Calculated properties

| crystal | symmetry | case | observed | theory | remark | result |
|---|---|---|---|---|---|---|
| Ca6TiO8 | Fm-3m | free holes | - | r2SCAN + SOC | - | S (300 K, doping 1e+18 cm⁻³) 721 μV/K; S (300 K, doping 1e+19 cm⁻³) 524 μV/K; S (300 K, doping 1e+20 cm⁻³) 330 μV/K; S (300 K, doping 1e+21 cm⁻³) 164 μV/K |
| HfCuIr2Co2Al2 | P-4m2 | -1.5% biaxial strain in the (001) plane | - | PBEsol | - | density of states within about 0.2 eV of the Fermi energy 0.428 states/eV per atom; strain energy E_s 4.158 meV per atom; ⟨σ_∥⟩ (tension positive) -2.771 GPa |
| C12H8MnN10 | P-1 | - | - | r2SCAN+rVV10 | - | net spin moment 0.00 Bohr magnetons per atom |
| Y4Se7 | P-42m | - | - | r2SCAN | - | shortest Se–Se distance 2.84 Å; Y–Se nearest-neighbor distance 2.94 Å |
| Y5NiBi2 | Pnma | (001) facet, no spin | - | PBEsol | - | E_vac − E_F 2.97 eV |
| NaAuCl6 | C2/m | - | - | r2SCAN+rVV10 | - | formation energy -0.78 eV per atom |
| amorphous Sn57In43 oxide | - | - | - | r2SCAN+rVV10 | a learned potential made the glass; this method failed its lab check; its conductivities tend to be low | thermal conductivity (Allen-Feldman, 600 K) 0.902 W/m-K |
| Sr2Ag6ZnGa | C2/m | - | - | r2SCAN | - | Im ε_inter at ħω = 0.5 eV 90; Im ε_inter at ħω = 0.75 eV 61; Im ε_inter at ħω = 1 eV 32; Im ε_inter at ħω = 1.25 eV 23; Im ε_inter at ħω = 1.5 eV 18; Im ε_inter at ħω = 2 eV 12 |
| BaSi(PO4)2 | C2/m | Cl on O's site, site 4i at 0.32 0 0.88 | - | HSE06 | - | (+/−) charge transition level above the VBM 4.24 eV; (+/−) charge transition level below the CBM 3.16 eV |
| TlGdS2 | R-3m | - | - | r2SCAN+rVV10 | - | magnitude of the Gd spin magnetic moment with spin-orbit coupling 6.94 Bohr magnetons |
| CsHgIrF6 | P312 | - | - | r2SCAN | - | theoretical minimum direct band gap 1.22 eV; theoretical E_g (with SOC) 0.76 eV |
| TiTc4Al | Cmmm | - | - | r2SCAN | - | plasma energy 3.32 eV; root-mean-square Fermi velocity 3.99 ×10⁵ m/s; ρ_0λ product 18.9 ×10⁻¹⁶ Ω m²; minimum plasma frequency 3.24 eV; ω_p,max 3.43 eV; ρλ product along the best axis 17.6 ×10⁻¹⁶ Ω m² |
| Ca2ScInO5 | Cmc2_1 | - | - | HSE06 | - | theoretical bandgap energy 4.31 eV |
| Ba4SrO5 | R-3m | temperature: 300 | - | r2SCAN | - | r2SCAN BTE lattice thermal conductivity along c at 300 K 2.48 W/m-K |
| Li7CaBi | P3m1 | (0001) surface | - | RPBE | - | adsorption energy of atomic nitrogen at the GGA-RPBE level -2.10 eV |
| film of Cu2GeTe3 (121) on Na3Sb (10-10) | - | - | - | r2SCAN+rVV10 | - | shortest interatomic distance across the interface 2.82 Å; interface dipole potential 2.20 eV |
| Ba2InO3Br | P4/nmm | - | - | r2SCAN | - | shear modulus μ 32.7 GPa; E-modulus 82.2 GPa; lateral contraction ratio ν 0.26; crystallographic density D_x 6.06 g/cm^3; bulk modulus 50.3 GPa; universal elastic anisotropy index 0.96 |
| CaScMgIn | F-43m | - | - | r2SCAN | - | shear modulus μ 29.9 GPa; E-modulus 74.1 GPa; lateral contraction ratio ν 0.24; crystallographic density D_x 3.68 g/cm^3; bulk modulus 47.2 GPa; universal elastic anisotropy index 2.2 |
| TmRe2 | P6_3/mmc | - | - | r2SCAN | - | density of states at the Fermi energy 0.69 per eV per atom |
| NiAs-type PtSn | P6_3/mmc | - | volume 19.81 Å³/atom (diffraction) | r2SCAN | - | average volume per atom 20.3 Å3/atom |
| AgBiSe2 | R3m | - | AgBiSe2 (R-3m): volume 24.77 Å³/atom (diffraction) | optPBE-vdW | - | average volume per atom 32.2 Å3/atom |
| Zn2NiV3O8 | C2 | - | - | r2SCAN+U | - | AFM ordering temperature (T_N) 42 K; mean-field ordering temperature 139 K; Θ_CW -21 K; magnon bandwidth W 82 meV; largest spin-wave velocity 3.4 km s⁻¹; lowest spin-wave speed c_min 1.4 km s⁻¹ |
| Ce2O2BrCl | P4mm | - | - | r2SCAN+U | - | electron band mass 1.90 m_e |
| HfRhPdAl | F-43m | - | - | r2SCAN | - | Im ε_inter at ħω = 0.5 eV 48; Im ε_inter at ħω = 0.75 eV 31; Im ε_inter at ħω = 1 eV 35; Im ε_inter at ħω = 1.25 eV 23; Im ε_inter at ħω = 1.5 eV 12; Im ε_inter at ħω = 2 eV 8.4 |
| InGaN2 | R3m | - | In0.5Ga0.5N (alloy, wurtzite, P63mc): band gap 1.75 eV (film, 295 K, optical absorption) | LDA | - | theoretical minimum direct band gap 0.280 eV |
| YTe2 | Immm | - | - | r2SCAN+rVV10 | - | Y 4d PDOS at E_F (states/eV/Y atom) 0.15; Te 5s PDOS at E_F (states/eV/Te atom) 0.009; Te 5p PDOS at E_F (states/eV/Te atom) 0.37 |
| CaSiAs2S6 | P1 | - | - | r2SCAN | - | net spin moment 0.00 Bohr magnetons per atom |
| ScHf6TiN10 | Cm | - | - | r2SCAN | - | B_0 249 GPa |
| BaHo2Te4 | Pnma | - | - | r2SCAN+rVV10 shifted to the HSE06 gap | 4f levels left out | theoretical absorption onset relative to the band gap 0.79 eV; direct-transition absorption onset at α = 10 × 10⁴ cm⁻¹ 2.72 eV; direct absorption coefficient at 589 nm 0.94 per μm; theoretical maximum power conversion efficiency of a 0.5 μm thick solar cell from direct absorption 13.8 % |
| Li3ZnGa | P2_1/m | - | - | r2SCAN | - | absolute value of the nuclear quadrupole coupling constant of gallium 5.83 MHz; maximum gallium nuclear quadrupole resonance (NQR) frequency 2.99 MHz |
| KP | P2_12_12_1 | - | - | r2SCAN + SOC | - | valence-band spin splitting Δ_v 0.00 meV; CB spin splitting 0.00 meV |
| Sr3Mg4Y | P4/mmm | - | - | HSE06 | - | density of states within about 0.2 eV of the Fermi energy 0.766 states/eV per atom; Voigt–Reuss–Hill shear modulus 16.78 GPa; Young's modulus (Voigt–Reuss–Hill average) 40.73 GPa; C11 38.67 GPa; C12 16.82 GPa; C13 17.33 GPa |